When Cu3Au-type InNi3 (+1.5% shear strain between [001] and [110]) is calculated with PBEsol+DMFT, the electronic specific heat coefficient is 26.920 mJ/(mol K²). As measured, InNi3 (P63/mmc) has a Sommerfeld coefficient of 51.6 mJ/(mol K²) (with the phonons' share taken from Ni₃Sn, at a low temperature, from the heat capacity, on a sintered polycrystal).
We ran PBEsol+DMFT on an atomically thin sheet of CoNbTe2 [Cmce] (1 layer) and found that its electronic specific heat coefficient is 8.732 mJ/(mol K²).
We ran PBEsol+DMFT on MoW2Nb [F-43m] and found that its electronic specific heat coefficient is 5.116 mJ/(mol K²).
When AgCo4Nb [F-43m] is calculated with PBEsol+DMFT, the electronic specific heat coefficient is 43.932 mJ/(mol K²).
We ran PBEsol+DMFT on LaNiBi2 [P4/nmm] (on the lattice of LaNiSb2) and found that its electronic specific heat coefficient is 7.116 mJ/(mol K²).
When FeRuAlP [Pmm2] (2 + 2 superlattice) is calculated with PBEsol+DMFT, the electronic specific heat coefficient is 18.756 mJ/(mol K²).
When Sr2RuGa [R3m] is calculated with PBEsol+DMFT, the electronic specific heat coefficient is 10.756 mJ/(mol K²).
We ran PBEsol+DMFT on the (100) surface of MoCoP [Pnma] (5.7 Å film) and found that its electronic specific heat coefficient is 7.923 mJ/(mol K²).